Simulation summary

[DFT (r2SCAN)] intermetallic La8Co3Ir2 [C2/m]: volume = 29.3 Å³/atom
[DFT (PBEsol)] Pt3Ga [R-3m]: volume = 14.7 Å³/atom; vs lab value: Pt3Ga (P4/mbm): volume 14.76 Å³/atom (diffraction)
[hybrid DFT (HSE06)] intermetallic Pd2HgCu3 [P4/mmm]: volume = 14.4 Å³/atom
[vdW-DF-cx] strontium yttrium gold sulfide SrYAuS3 [Cmcm]: volume = 22.2 Å³/atom